Task: estimate the r2SCAN meta-GGA result for tetragonal yttrium copper silicide (YCu4Si3) in P4/mmm, No. 123.
Answer: bulk modulus B 127 GPa

Task: estimate the r²SCAN+U result for tetragonal LiVSiO4 in P4122, No. 91.
Answer: bulk modulus B 176 GPa

Q: What does r²SCAN+rVV10 give for monoclinic Mg2CdBi2 intermetallic in P21/m, No. 11?
A: The bulk modulus B is 43 GPa.

Task: estimate the PET-OMat-S (machine-learned potential) result for tetragonal rubidium lithium cadmium telluride (RbLiCdTe2) in I-4m2, No. 119.
Answer: bulk modulus B 17 GPa

Task: estimate the PET-OMat-S (machine-learned potential) result for rhombohedral In7As4Sb3 in R3, No. 146.
Answer: bulk modulus B 43 GPa

Task: estimate the r2SCAN meta-GGA result for FeCoB in Fmmm.
Answer: bulk modulus B 263 GPa

Q: What does MACE-MPA-0 (machine-learned potential) give for orthorhombic ordered PtGe0.5Sn0.5 in Fdd2, No. 43?
A: The bulk modulus B is 123 GPa.

Q: What does r²SCAN+rVV10 give for monazite-type BiPO4 in P21/c?
A: The bulk modulus B is 117 GPa.
Experiment gives BiPO4 (P21/c) a bulk modulus of 101 GPa (monazite-type monoclinic (phase II), 300 K, high-pressure powder XRD).